formula & symmetry & system & functional & remark & result & experiment \\
\hline
triclinic F₆PdS₂ & P1̄ & - & HSE06 hybrid DFT & - & calculated minimum direct band gap 3.627 eV & - \\
orthorhombic ordered ZnS₀.₂₅Se₀.₇₅ & Amm2 & ε = -1.5% along [010], all other strain components zero & r2SCAN meta-GGA & - & calculated minimum direct band gap 1.990 eV & - \\
tetragonal BrNTh & P4/nmm & - & HSE06 hybrid DFT & - & calculated minimum direct band gap 3.705 eV & - \\
orthorhombic Li₂O₇Si₃ & Pbcm & ε = +1.6% along [100], all other strain components zero & DD-r2SCANH & - & calculated minimum direct band gap 9.854 eV & - \\
ZnTlAlSe3Te & P1 & -0.5% biaxial strain in the (001) plane & HSE06 hybrid DFT & - & calculated minimum direct band gap 1.380 eV; strain energy per atom 0.258 meV/atom; avg. in-plane stress (+ = tension) -0.297 GPa & - \\
monoclinic As₄BGa₂In(010) surface & Cm & d_slab = 7.8 Å & HSE06 hybrid DFT & - & calculated minimum direct band gap 1.723 eV & - \\
rhombohedral B₆Ba₂CaO₁₂ & R3̄ & - & vdW-DF-cx & - & calculated minimum direct band gap 5.476 eV & - \\
orthorhombic BiCa₂InS₅ & Cmc2₁ & P = 4 GPa & N12 & - & calculated minimum direct band gap 1.998 eV & - \\
triclinic AlCdInSe₃Te & P1 & - & HISS & - & calculated minimum direct band gap 2.461 eV & - \\
cubic BaO₄Y₂ & Fd3̄m & - & HSE06 hybrid DFT & - & calculated minimum direct band gap 5.262 eV; mh* (harmonic average over directions) 1.338 m_0; GH 37.17 GPa; E_Hill 100.5 GPa; Voigt-Reuss-Hill Poisson ratio ν_VRH 0.351; isotropic aggregate VP 5.616 km/s & BaO4Y2 (orthorhombic, Pnma): Young's modulus 108 GPa \\
Sb₂Te₃ & - & sheet & r2SCAN meta-GGA & - & calculated minimum direct band gap 0.926 eV & - \\
tetragonal CSe₂ & P4₂/mnm & P = 1.5 GPa & r2SCAN0 & - & calculated minimum direct band gap 3.303 eV & - \\
anti-Ruddlesden–Popper Bi₂Ca₄O & - & sheared by +3.6% between the [001] and [100] axes & GLLB-SC & - & calculated minimum direct band gap 2.239 eV & - \\
CsCl-type SrTe & Pm3̄m & - & r2SCAN meta-GGA & - & calculated minimum direct band gap 0.897 eV & SrTe (Fm-3m): smallest direct gap 3.6 eV (optical spectroscopy) \\
GaAl4As4Bi & I-4m2 & - & mBEEF & - & calculated minimum direct band gap 0.979 eV & - \\
2H-Te₂W & - & - & DFT-LDA & - & calculated minimum direct band gap 0.957 eV & - \\
monoclinic Cu₂KRb₃Sb₂ & Pm & ε = -3.6% along [100], all other strain components zero & HSE06 hybrid DFT & - & calculated minimum direct band gap 1.825 eV & - \\
monoclinic Cu₂HgSe₃SnTe & Cm & ε_biax = -1% in the (010) plane & HSE06 hybrid DFT & doubtful & calculated minimum direct band gap 0.348 eV & - \\
monoclinic Hg₄Mg₂SeTe₅ & Cm & - & HSE06 hybrid DFT & - & calculated minimum direct band gap 0.733 eV & - \\
Ge2S3H2 & R-3 & - & GW (G0W0@r2SCAN) & - & calculated minimum direct band gap 4.727 eV & - \\
monoclinic BiNbO₆Pb₂ & C2/m & - & HSE06 hybrid DFT & - & calculated minimum direct band gap 2.867 eV & - \\
monoclinic Ag₂In₂S₃Se & C2 & ε_biax = +1% in the (001) plane & DFT-LDA & doubtful: the gap is so narrow that the bands may be crossed or inverted & calculated minimum direct band gap 0.025 eV & - \\
monoclinic O₂Si & P2₁/c & ε_biax = -1.6% in the (001) plane & HISS & - & calculated minimum direct band gap 8.624 eV & unstrained O2Si (P42/mnm): optical gap 8.75 eV (single crystal, 290 K, optical absorption threshold) \\
rhombohedral Na₇O₆Sb & R3 & - & GW (G0W0@r2SCAN) & - & calculated minimum direct band gap 4.345 eV & - \\